HSE06 predicts that Ru6Co4CuNi [P3m1] (1/1 SL) has a net magnetic moment μ of 0.79 Bohr magnetons per atom. r2SCAN gives barium metasilicate [P6_3/mmc] a net magnetic moment μ of 0.00 Bohr magnetons per atom. r²SCANh predicts that Sr32PbGe7N32 [C2] has a net magnetic moment μ of 0.00 Bohr magnetons per atom. rev-vdW-DF2 predicts that ZrNbMn4 [F-43m] (spins up-up-down-down) has a net magnetic moment μ of 0.00 Bohr magnetons per atom. r²SCAN+U+rVV10 predicts that RbCo2SnCl8 [R-3] has a net magnetic moment μ of 0.42 Bohr magnetons per atom. r2SCAN predicts that BaVMnP2 [I-4m2] (remark: doubtful: the cells may be in different spin or electronic states, so their differences needn't come from the stated change) has a net magnetic moment μ of 0.86 Bohr magnetons per atom. Experiment gives unstrained CrFeCoGe (F-43m) a saturation moment per atom of 0.75 μB (polycrystal, 5 K, M(H) in a PPMS). r²SCAN+rVV10 gives LiMgPdSn-type CrFeCoGe ((001) in-plane biaxial strain of +0.8%) a net magnetic moment μ of 0.75 Bohr magnetons per atom. r2SCAN predicts that NbMoAs2 [P2_1/m] has a net magnetic moment μ of 0.00 Bohr magnetons per atom. r2SCAN gives VCuAl2 [P4/mmm] a net magnetic moment μ of 0.00 Bohr magnetons per atom. PBEsol predicts that copper metavanadate [Pbcn] (remark: the magnetic order is undecided) has a net magnetic moment μ of 0.11 Bohr magnetons per atom. r²SCAN+U predicts that leningradite PbCu3V2O8Cl2 has a net magnetic moment μ of 0.00 Bohr magnetons per atom. PBEsol predicts that HfZn2 [P6_3/mmc] (remark: the magnetic order is undecided) has a net magnetic moment μ of 0.00 Bohr magnetons per atom.